Q: What does r2SCAN give for Cs4BS2I3 (space group P4/mmm) (no spin)?
A: The volume is 43.9 Å³/atom.

Task: estimate the PW91 result for perovskite KZnF3 (at 6 gigapascals).
Answer: volume 12.9 Å³/atom
Experimentally, KZnF3 (Pm-3m) at ambient pressure has a volume of 13.29 Å³/atom (diffraction).

Task: estimate the PBEsol result for rutile OsO2 (at 15 gigapascals).
Answer: volume 10.1 Å³/atom
When OsO2 (P42/mnm) at ambient pressure is measured, the volume is 10.75 Å³/atom (diffraction).

Q: What does r2SCAN give for NbP (space group P-6m2)?
A: The volume is 16.0 Å³/atom.